Simulation summary

r2SCAN+rVV10 run on Y2Se3 (yttrium sesquiselenide) (space group C2/m) finished: B/G = 1.51, longitudinal speed of sound = 4.25 km/s, transverse wave speed cT = 2.52 km/s, average speed of sound = 2.79 km/s, θ_Debye = 272 K, minimum lattice thermal conductivity κ_min = 0.55 W/m·K
r2SCAN+rVV10 run on Sr2AuP (space group Fm-3m) finished: B/G = 1.66, longitudinal speed of sound = 3.81 km/s, transverse wave speed cT = 2.20 km/s, average speed of sound = 2.44 km/s, θ_Debye = 245 K, minimum lattice thermal conductivity κ_min = 0.52 W/m·K
r²SCAN run on La3Ag4Sn2 (space group C2/m) (remark: metallic, and in good metals electrons carry most of the heat) finished: B/G = 2.04, longitudinal speed of sound = 3.61 km/s, transverse wave speed cT = 1.97 km/s, average speed of sound = 2.20 km/s, θ_Debye = 219 K, minimum lattice thermal conductivity κ_min = 0.47 W/m·K
r²SCAN run on VPd6Au (space group P4/mmm) (remark: metallic, and in good metals electrons carry most of the heat) finished: B/G = 3.24, longitudinal speed of sound = 4.57 km/s, transverse wave speed cT = 2.14 km/s, average speed of sound = 2.41 km/s, θ_Debye = 291 K, minimum lattice thermal conductivity κ_min = 0.81 W/m·K
r2SCAN+rVV10 run on Sr6Sn2NF (space group Fm-3m) finished: B/G = 1.21, longitudinal speed of sound = 4.35 km/s, transverse wave speed cT = 2.73 km/s, average speed of sound = 3.01 km/s, θ_Debye = 295 K, minimum lattice thermal conductivity κ_min = 0.59 W/m·K
r²SCAN run on SrAg3Ge (space group P4/nmm) (remark: metallic, and in good metals electrons carry most of the heat) finished: B/G = 2.82, longitudinal speed of sound = 3.58 km/s, transverse wave speed cT = 1.76 km/s, average speed of sound = 1.97 km/s, θ_Debye = 209 K, minimum lattice thermal conductivity κ_min = 0.50 W/m·K
r²SCAN run on SrRuO3 (SRO) (space group P6_3/mmc) finished: B/G = 2.57, longitudinal speed of sound = 5.70 km/s, transverse wave speed cT = 2.88 km/s, average speed of sound = 3.23 km/s, θ_Debye = 413 K, minimum lattice thermal conductivity κ_min = 1.2 W/m·K; vs experiment: SrRuO3 (Pnma): longitudinal speed of sound 6.312 km/s (polycrystal, 295 K, experimental column of Table IV), transverse speed of sound 3.08 km/s (at 97% of the theoretical density, at room temperature, by ultrasonic pulse-echo, on a sintered polycrystal); SrRuO3 (orthorhombic distorted perovskite, Pnma): Debye temperature 368 K (ceramic, calorimetric, thermal relaxation calorimetry)
r²SCAN run on NiSiP2 (space group P-4m2) (remark: metallic, and in good metals electrons carry most of the heat) finished: B/G = 2.52, longitudinal speed of sound = 6.98 km/s, transverse wave speed cT = 3.55 km/s, average speed of sound = 3.98 km/s, θ_Debye = 464 K, minimum lattice thermal conductivity κ_min = 1.2 W/m·K
r2SCAN+rVV10 run on La4P3S (space group Cmmm) (remark: metallic, and in good metals electrons carry most of the heat) finished: B/G = 1.67, longitudinal speed of sound = 5.28 km/s, transverse wave speed cT = 3.05 km/s, average speed of sound = 3.38 km/s, θ_Debye = 335 K, minimum lattice thermal conductivity κ_min = 0.70 W/m·K
r²SCAN run on Mn2CoGa (space group Imm2) (remark: metallic, and in good metals electrons carry most of the heat) finished: B/G = 1.49, longitudinal speed of sound = 5.38 km/s, transverse wave speed cT = 3.20 km/s, average speed of sound = 3.54 km/s, θ_Debye = 448 K, minimum lattice thermal conductivity κ_min = 1.2 W/m·K
r²SCAN run on TaNb2Au (space group Cmmm) (remark: metallic, and in good metals electrons carry most of the heat) finished: B/G = 3.21, longitudinal speed of sound = 4.47 km/s, transverse wave speed cT = 2.10 km/s, average speed of sound = 2.36 km/s, θ_Debye = 270 K, minimum lattice thermal conductivity κ_min = 0.71 W/m·K
r²SCAN run on double perovskite Sr2GdNbO6 finished: B/G = 1.98, longitudinal speed of sound = 6.32 km/s, transverse wave speed cT = 3.47 km/s, average speed of sound = 3.87 km/s, θ_Debye = 474 K, minimum lattice thermal conductivity κ_min = 1.2 W/m·K